Simulation summary

Sc$_2$O$_3$ (scandium oxide) in #167 | HSE | calculated electronic band gap 6.03 eV; vs measured: Sc2O3 (cubic, Ia-3): band gap = 6.0 eV
KBi$_2$NbO$_6$ in #147 | HSE | calculated electronic band gap 3.80 eV
PbMnO$_2$ in #62 | r2SCAN+U | calculated electronic band gap 1.76 eV
Bi$_4$GeS$_7$ in #164 | HSE | calculated electronic band gap 1.31 eV
ZnC2N4H2 in Pnnm | G0W0 with spin-orbit coupling | calculated electronic band gap 6.01 eV
Nb2C in P-3m1, +1% biaxial strain in the (0001) plane, other dimensions held | GGA-PBEsol | calculated electronic band gap 0.00 eV; vs measured: unstrained NbC0.5 (alloy, orthorhombic): band gap = 0 eV (a metal, no gap)
Sr$_2$Pt$_{10}$H in #65 | r2SCAN+rVV10 | calculated electronic band gap 0.00 eV
WHfS$_4$, free-standing 2D crystal, lattice parameters set to WMoS$_4$ values | GGA-PBEsol | calculated electronic band gap 0.00 eV
K3NaF4 in R-3m | HSE | calculated electronic band gap 8.13 eV
NaMgAs in P4/nmm | HSE | calculated electronic band gap 1.76 eV
Rb3Nb3O6(BO3)2 in P31m | HSE | calculated electronic band gap 4.06 eV
Li$_2$PdO$_2$ in #71, -1.5% axial strain in the [010] direction | PBE0@PBE | calculated electronic band gap 3.80 eV
KAg$_3$Se$_2$ in #12 | HSE | calculated electronic band gap 0.78 eV; vs measured: optical gap = 1.0 eV (roughly, an indirect gap, at an unstated temperature, by UV–vis spectroscopy)
FeSeS in P21/c | r²SCAN | calculated electronic band gap 1.04 eV
Cs$_4$Ag$_2$Te$_3$ in #15 | HSE | calculated electronic band gap 2.68 eV
Nb$_2$B$_3$ in #127 | GGA-PBE | calculated electronic band gap 0.00 eV
Rb$_2$HgTe$_2$ in #72 | r2SCAN+rVV10 | calculated electronic band gap 2.09 eV
NaLiWO$_4$ in #24 | HSE | calculated electronic band gap 6.44 eV
antiperovskite La$_3$AlN | r2SCAN+rVV10 | calculated electronic band gap 0.00 eV
α-calcium nitride | GW (G0W0@r2SCAN) | calculated electronic band gap 2.19 eV; vs measured: band gap = 1.55 eV (α, anti-bixbyite)
Janus SnSSe in #156, under biaxial strain of +1% in the (0001) plane | GW (G0W0@PBE) | calculated electronic band gap 1.18 eV; vs measured: SnSSe (alloy, P-3m1): band gap = 1.59 eV (nanostructure, diffuse reflectance)
K$_2$BaSnTe$_4$ in #121 | DD-r2SCANH with spin-orbit coupling | calculated electronic band gap 1.86 eV
Mg(BF$_4$)I in #138 | HSE | calculated electronic band gap 5.25 eV
CaPbCr$_2$O$_6$ in #44 | r²SCAN | calculated electronic band gap 0.00 eV
Cu$_2$InAlO$_4$(10$\bar{1}$0) slab in #164, t$_{film}$ = 13.3 Å | GGA-PBEsol | calculated electronic band gap 0.41 eV
Ni$_2$TiRuO$_6$ in #146 | r²SCAN | calculated electronic band gap 0.00 eV
Ag1 F6 Pb2 Tl1 in P3m1 | HSE | calculated electronic band gap 4.42 eV
Li$_3$Au in #225, -1.5% axial strain in the [001] direction | r²SCAN | calculated electronic band gap 0.00 eV
RuO2 in P42/mnm, +1% uniaxial strain along [110], other dimensions held | GGA-PBEsol | calculated electronic band gap 0.00 eV; vs measured: unstrained RuO2 (rutile, P42/mnm): band gap = 0 eV (metallic, no gap)
NdPtSn in #62 | GGA-PBE (remark: 4f levels left out) | calculated electronic band gap 0.00 eV
Bi$_5$SbSe$_6$ in #156, +6.75% shear, axes [1$\bar{1}$00] and [0001] | DFT-LDA | calculated electronic band gap 0.00 eV
ilmenite NaSbO3 in R-3 | HSE | calculated electronic band gap 4.75 eV; vs measured: band gap = 3.6 eV (ilmenite)